Computed values

Within PBE, ordered KBr0.75Cl0.25 in Pm-3m is found to have a V/N of 36.4 A^3/atom. Within r2SCAN, Be3As2 in P42/nmc is found to have a V/N of 14.8 A^3/atom. Measurements on unstrained GaP (F-43m) find a hole mass of 0.67 m_e (300 K). cubic GaP (+1.6% biaxial strain in the (001) plane, other dimensions held) was studied in PBE, where its harmonic average of the effective mass of holes over crystal directions equals 0.176 m0, its E_strained − E_unstrained equals 5.711 meV atom⁻¹ and its average in-plane stress (tensile positive) equals 2.638 GPa. Experiment gives unstrained CdS (P63mc) a volume of 25.12 Å³/atom (diffraction). greenockite (CdS) (+1% biaxial strain in the (0001) plane) was studied in MS2, where its V/N equals 25.7 A^3/atom.